Calculated properties

According to HSE06 hybrid DFT, FeSn2(CN)6 [P-3] has a calculated energy gap of 4.8 eV.

At the DFT (PBEsol) level, Pd9AuSn2 [P4/mmm] shows a calculated energy gap of 0.0 eV.

At the HSE06 hybrid DFT level, C7H12O10PbS [P-1] shows a calculated energy gap of 4.3 eV.

At the HSEsol level, C8H9NSe [P-1] (+1.5% biaxial strain parallel to (001), zero out-of-plane strain) shows a calculated energy gap of 2.9 eV.

According to HSE06 hybrid DFT, CaBr2·2H2O [C2/m] has a calculated energy gap of 5.9 eV.

At the HSE06 hybrid DFT level, Ta7In [Cmmm] (at 3 GPa) shows a calculated energy gap of 0.0 eV.

According to HSE06 hybrid DFT, Lu3ScS4F4 [I4mm] has a calculated energy gap of 2.0 eV.

At the HSE06 hybrid DFT level, Ba4Ga(CN2)N3 [P21/c] shows a calculated energy gap of 2.5 eV.

According to optB88-vdW, C10H8Br2Cl2N2Pt [P-1] (at 1 GPa) has a calculated energy gap of 1.7 eV.

According to WC, V6Mo3ZnW2 [Immm] has a calculated energy gap of 0.0 eV.

According to evGW@r2SCAN, CsAlSe2 [C2/c] has a calculated energy gap of 5.1 eV.

At the G0W0 with spin-orbit coupling level, KSnCl3 [Pnma] shows a calculated energy gap of 3.1 eV.

At the HSE06 hybrid DFT level, Li3PuSe3 [R-3] shows a calculated energy gap of 2.6 eV.

According to G₀W₀@PBE, CdCl2 [R-3m] (structure relaxed with r2SCAN+rVV10) has a calculated energy gap of 5.5 eV. Measurements on it find a band gap of 6.4 eV (single crystal, near-normal-incidence reflectance).

According to HSE06 hybrid DFT, Cu10Mn2Fe3Sn5S20 [I222] has a calculated energy gap of 1.5 eV.

According to r2SCAN meta-GGA, PrPa2O6 [P-3m1] (remark: 4f levels left out) has a calculated energy gap of 0.0 eV.

According to r2SCAN meta-GGA, K3Tl2InO6 [C2/m] has a calculated energy gap of 1.6 eV.

According to r2SCAN meta-GGA, ScCo4Al [F-43m] has a calculated energy gap of 0.0 eV.

At the HISS level, a sheet of SnHgSe2 (two layers, parallel, Se over Se) shows a calculated energy gap of 0.3 eV.

At the r2SCANh level, δ-Y2S3 [P21/m] (r2SCAN-optimized structure) shows a calculated energy gap of 2.5 eV. As measured, it has a band gap of 2.58 eV (monoclinic).

At the r2SCAN+rVV10 level, P2Se7 [P21/c] shows a calculated energy gap of 1.4 eV.

According to vdW-DF-C09, BaIrSiO6 [P312] (uniaxial strain ε = +2% along [11-20]) has a calculated energy gap of 0.0 eV.

According to HSE06 hybrid DFT, Zr2FeP2 [C2/m] has a calculated energy gap of 0.0 eV.

At the HSE06 hybrid DFT level, CaMgTi2O6 [C2/c] shows a calculated energy gap of 5.4 eV.